{"compound": "RbAgOsBr₆", "space_group": "No. 5", "method": "DFT-HSE06", "theoretical minimum vertical gap between the valence and conduction bands [eV]": 1.38}
{"compound": "Lu₂Ti₂O₇", "space_group": "No. 12", "method": "GW (G0W0@r2SCAN)", "theoretical minimum vertical gap between the valence and conduction bands [eV]": 6.27, "Z_VBM": 0.76, "Z(CBM)": 0.75, "theoretical band gap with SOC [eV]": 6.16, "theoretical SOC-corrected minimum direct gap [eV]": 6.18}
{"compound": "LiLa₄CoO₈", "space_group": "No. 65", "method": "DFT-HSE06", "theoretical minimum vertical gap between the valence and conduction bands [eV]": 3.75}
{"compound": "Na₂Cr₂TaSe₆", "space_group": "No. 12", "method": "DFT-r2SCAN", "theoretical minimum vertical gap between the valence and conduction bands [eV]": 0.28, "theoretical band gap with SOC [eV]": 0.22}
{"compound": "HgCr₂Se₃S", "space_group": "No. 44", "method": "DFT-HSE06", "theoretical minimum vertical gap between the valence and conduction bands [eV]": 0.74}
{"compound": "PbO", "space_group": "No. 63", "method": "r2SCAN+rVV10", "theoretical minimum vertical gap between the valence and conduction bands [eV]": 1.88, "theoretical band gap with SOC [eV]": 1.53, "expt.": "PbO (P4/nmm): smallest direct gap 2.84 eV (300 K, optical absorption); PbO (α-PbO litharge, tetragonal, P4/nmm): band gap 1.92 eV"}
{"compound": "ScC2O4N2H4F", "space_group": "P4/n", "method": "DFT-HSE06", "theoretical minimum vertical gap between the valence and conduction bands [eV]": 6.19, "mass density [g/cm³]": 1.88, "formation energy ΔE_cp relative to the most competing phases [meV atom⁻¹]": -18}
{"compound": "Na₂S₄O₆·2H₂O", "space_group": "No. 5", "method": "DFT-HSE06", "theoretical minimum vertical gap between the valence and conduction bands [eV]": 4.82}
{"compound": "Rb₄K₂Be₂O₅", "space_group": "No. 12", "method": "DFT-HSE06", "theoretical minimum vertical gap between the valence and conduction bands [eV]": 3.65, "theoretical band gap with SOC [eV]": 3.65}
{"compound": "Ca₃SeS₂", "space_group": "No. 71", "method": "DFT-HSE06", "theoretical minimum vertical gap between the valence and conduction bands [eV]": 3.75, "theoretical band gap with SOC [eV]": 3.12}
{"compound": "Ce₂PuS₆", "space_group": "No. 71", "method": "DFT-r2SCAN", "theoretical minimum vertical gap between the valence and conduction bands [eV]": 0.64}
{"compound": "Fe₇Si₃O₁₀(OH)₈", "space_group": "No. 1", "method": "r2SCAN+U+rVV10", "theoretical minimum vertical gap between the valence and conduction bands [eV]": 0.81}
{"compound": "KScP₂O₇", "space_group": "No. 14", "method": "DFT-HSE06", "theoretical minimum vertical gap between the valence and conduction bands [eV]": 7.13, "theoretical band gap with SOC [eV]": 7.11}
{"compound": "C₅H₈N₂O₃", "space_group": "No. 4", "method": "DFT-HSE06", "theoretical minimum vertical gap between the valence and conduction bands [eV]": 6.00, "theoretical band gap with SOC [eV]": 6.00}
{"compound": "willemite-type Zn₂GeO₄", "method": "DFT-PBEsol", "theoretical minimum vertical gap between the valence and conduction bands [eV]": 2.07, "expt.": "band gap 4.68 eV"}
{"compound": "MgAlCrS₄", "space_group": "No. 74", "method": "DFT-HSE06", "theoretical minimum vertical gap between the valence and conduction bands [eV]": 2.47}